Simulation summary

When In4AsSb3 (space group Pmm2) (-2% biaxial strain in the (001) plane) is calculated with PET-OMat-S (machine-learned potential), the atomic volume is 34.1 Å3/atom.

We ran DFT-r2SCAN on LiHSeO3 (space group P212121) and found that its atomic volume is 12.3 Å3/atom.

When AgNbO3 (space group Pbcm) is calculated with vdW-DF3-opt2, the atomic volume is 12.2 Å3/atom. When it is measured, the volume is 12.15 Å³/atom (292 K, diffraction).

We ran DFT-r2SCAN on Na3Sr2NpO6 (space group C2/m) and found that its atomic volume is 15.2 Å3/atom.

When TaNb3TiN5 (space group P3m1) is calculated with DFT-r2SCAN, the atomic volume is 10.6 Å3/atom.

When CuPdF5 (space group P1) is calculated with r2SCAN+U+rVV10, the atomic volume is 12.0 Å3/atom.

When Ta5Mo (space group P-3m1) is calculated with DFT-PBEsol, the atomic volume is 17.2 Å3/atom.

When knebelite (MnFeSiO4) is calculated with r2SCAN+U, the atomic volume is 11.4 Å3/atom.

We ran DFT-r2SCAN on Mg2NF (space group Fd-3m) and found that its atomic volume is 10.9 Å3/atom. When Mg2NF (I41/amd) is measured, the volume is 11.00 Å³/atom (diffraction).

We ran DFT-r2SCAN on NiMnS3 (space group R-3) and found that its atomic volume is 15.8 Å3/atom.

When InSb2O4Br (space group P4/mmm) is calculated with r2SCAN+D4, the atomic volume is 15.6 Å3/atom.

We ran r2SCAN+rVV10 on Cu2Al2Te3Se (space group C2) and found that its atomic volume is 25.6 Å3/atom.

When SrPrCuTe3 (space group Cmcm) is calculated with r2SCAN+rVV10, the atomic volume is 31.0 Å3/atom.

When Mo3AsP2 (space group R32) (R32 order with 42% unlike pairs) is calculated with DFT-r2SCAN, the atomic volume is 15.0 Å3/atom.

When MgRh4In3 (space group I4/mmm) is calculated with DFT-r2SCAN, the atomic volume is 16.0 Å3/atom.

We ran DFT-r2SCAN on Hf6N5 (space group C2/m) and found that its atomic volume is 12.6 Å3/atom.

We ran DFT-r2SCAN on AgZn3Al2 (space group Pmc21) and found that its atomic volume is 15.4 Å3/atom.

When Mg3Y2Co2 (space group C2/m) (+1.5% biaxial strain in the (010) plane) is calculated with DFT-r2SCAN, the atomic volume is 20.8 Å3/atom.

We ran DFT-r2SCAN on TaNb12Al3 (space group Pmmm) and found that its atomic volume is 17.6 Å3/atom.

When Y2Pd5Si2 (space group P4/mmm) is calculated with DFT-r2SCAN, the atomic volume is 17.1 Å3/atom.

We ran r2SCAN+rVV10 on Mg6As3P (space group P42/nmc) and found that its atomic volume is 23.1 Å3/atom.

We ran DFT-r2SCAN on CuHf4S8 (space group F-43m) and found that its atomic volume is 21.2 Å3/atom.

We ran MACE-MPA-0 (machine-learned potential) on YGaSnSi (space group P4/mmm) (+1% biaxial strain in the (110) plane) and found that its atomic volume is 21.6 Å3/atom.

We ran r2SCAN+rVV10 on LaPdScTe3 (space group P21/m) and found that its atomic volume is 27.1 Å3/atom.

When vanadium phosphide (VP) (space group I41md) is calculated with r2SCAN+rVV10, the atomic volume is 13.1 Å3/atom. Measurements on VP (P63/mmc) find a volume of 13.62 Å³/atom (diffraction).

We ran r2SCAN+U on SrFe5OsO11 (space group P-3m1) and found that its atomic volume is 11.1 Å3/atom.

When MgHf2 (space group P63/mmc) is calculated with DFT-r2SCAN, the atomic volume is 22.6 Å3/atom.

When Mg2CoZn3 (space group R-3m) is calculated with DFT-r2SCAN, the atomic volume is 15.1 Å3/atom.

We ran rVV10 on C10H6Cl2N2O4 (space group P-1) (-2% biaxial strain in the (001) plane) and found that its atomic volume is 11.2 Å3/atom. As measured, unstrained C10H6Cl2N2O4 (P-1) has a volume of 11.90 Å³/atom (150 K, diffraction).

We ran DFT-r2SCAN on TiCr2Co9 (space group R3m) and found that its atomic volume is 11.2 Å3/atom.

We ran DFT-r2SCAN on Ba3Ti2S7 (space group I4/mmm) and found that its atomic volume is 24.3 Å3/atom.

When BaCu2Sb2 (space group I4/mmm) is calculated with DFT-r2SCAN, the atomic volume is 24.2 Å3/atom.